First-principles data

Q: What does r²SCANh give for thallous molybdate in R3?
A: The mean atomic volume is 25.6 A^3/atom.
Measurements on Tl2MoO4 (P-3m1) find a volume of 19.68 Å³/atom (350 K, diffraction).

Task: estimate the r²SCAN result for Ge₃Li₂N₄O in Cm.
Answer: magnetic moment per atom 0.00 μB/atom